Simulation summary

[a hybrid's calculation of manganese's light (HSE06 ΔSCF on r2SCAN+U's structure, scaled to measurement)] inverse spinel Mg2SnO4 [Imma]: energy of Mn²⁺'s emission = 2.457 eV
[a hybrid's calculation of manganese's light (HSE06 ΔSCF on r2SCAN+U's structure, scaled to measurement)] Ca2SrO3 [P-3m1]: energy of Mn²⁺'s emission = 2.16 eV
[a hybrid's calculation of manganese's light (HSE06 ΔSCF on r2SCAN+U's structure, scaled to measurement)] MgTe2O5 [P42/nbc], ion: Mn2+: energy of Mn²⁺'s emission = 1.6 eV
[a hybrid's calculation of manganese's light (HSE06 ΔSCF on r2SCAN+U's structure, scaled to measurement)] AlMgBO4 [Pnma]: energy of Mn²⁺'s emission = 1.84 eV
[a hybrid's calculation of manganese's light (HSE06 ΔSCF on r2SCAN+U's structure, scaled to measurement)] brownmillerite-type C2A: energy of Mn²⁺'s emission = 1.943 eV
[a hybrid's calculation of manganese's light (HSE06 ΔSCF on r2SCAN+U's structure, scaled to measurement)] Ca2K3SbO6 [C2/m]: energy of Mn²⁺'s emission = 1.869 eV
[a hybrid's calculation of manganese's light (HSE06 ΔSCF on r2SCAN+U's structure, scaled to measurement)] SrAgAsO4 [Cmcm]: energy of Mn²⁺'s emission = 2.27 eV